When In2GaAlSb4 [P-42m] is calculated with LDA, the formation enthalpy is -0.11 eV per atom.
We ran r2SCAN on CeRu3C [Pm-3m] and found that its D_calc is 10.53 g/cm^3, its cohesion energy is 6.35 eV per atom and its total DOS at the Fermi energy is 0.38 per eV per atom.
When ZrS2I2 [No. 12] is calculated with rev-vdW-DF2, the D_calc is 4.37 g/cm^3 and the formation energy ΔEcp relative to the most competing phases is 16 meV/atom.
When Hg2SO4 [C2] is calculated with the Bethe-Salpeter equation (on r2SCAN's bands), the BSE binding energy of the lowest singlet exciton is 0.475 eV, the E(first bright exciton) − E(S1) is 0.000 meV, the total oscillator strength of the lowest bright exciton is 0.81 per nm³, the f_osc (first bright exciton, optimal polarization) is 2.4 per nm³ and the ΔEST is 441.5 meV.
When LiSnP [No. 166] is calculated with r2SCAN, the static dielectric constant is 27.6.
We ran PBEsol ΔSCF, scaled to measurement on Ca2BeF6 [No. 15] and found that its estimated energy of the first Ce³⁺ 4f–5d absorption band is 4.37 eV.
When Bi2GeTe4 [No. 166] (temperature: 600, bands: hse06, carriers: holes, doping: 19) is calculated with phonons at Γ and the response to a field (r2SCAN+rVV10), the ε_static as supplied to AMSET is 420.5 and the effective polar-optical-phonon (POP) energy is 16 meV.
We ran r2SCAN+rVV10 on an isolated sheet of Ge2SbBiSe5 (two layers, turned 180°, Se over Sb) and found that its interlayer binding energy of the bilayer is 0.295 J/m².
When Cs2LiTl2Cl5 [No. 119] is calculated with r2SCAN+rVV10, the formation energy ΔEcp relative to the most competing phases is 27 meV/atom.
When barium metal [No. 229] is calculated with RPBE, the density of states within about 0.4 eV of the Fermi energy is 0.988 states/eV per atom, the Drude plasma energy ħω_p averaged over directions is 2.974 eV and the mean ρ0 × λ over crystal directions is 27.53 10⁻¹⁶ Ω m².
When BaSrHfZrO6 [No. 216] (on the lattice of BaSrHfTiO6) is calculated with r2SCAN (remark: doubtful), the hole effective mass mh* harmonically averaged over directions is 1.264 m_e.
In the lab, ScB2C2 (Pbam) shows a density of 3.35 g/cm³ (from unit cell). We ran r2SCAN on ScB2C2 [No. 55] and found that its D_calc is 3.26 g/cm^3, its formation energy ΔEcp relative to the most competing phases is 4 meV/atom, its cohesion energy is 6.87 eV per atom and its total DOS at the Fermi energy is 0.18 per eV per atom.
When Sn2Ge3SiN8 [No. 8] is calculated with PBEsol, the hole effective mass mh* harmonically averaged over directions is 0.831 m_e, the GH is 133.1 GPa and the Hill-averaged Young's modulus is 330.8 GPa.
When GaAlN2 [No. 166] is calculated with PBEsol, the elastic stiffness constant C33 is 591.0 GPa, the elastic stiffness constant C44 is 148.5 GPa, the Poisson's ratio (Voigt–Reuss–Hill average) is 0.209, the vL (polycrystal) is 9.136 km s⁻¹, the aggregate shear-wave velocity VS is 5.543 km s⁻¹ and the Debye temperature from elastic constants is 882.0 K.
When Ba2Ac3As4 [C2/m] is calculated with r2SCAN, the calculated minimum direct energy gap is 0.24 eV.
When neutral antisite S on the Se sublattice (S_Se) (site 1 of 2) in Nb2S3Se [No. 156] (36-atom cell, from the pure elements) is calculated with MACE-MPA-0 (machine-learned potential) (remark: doubtful: it includes the strain energy of another functional's geometry), the defect formation enthalpy ΔHf is -0.38 eV.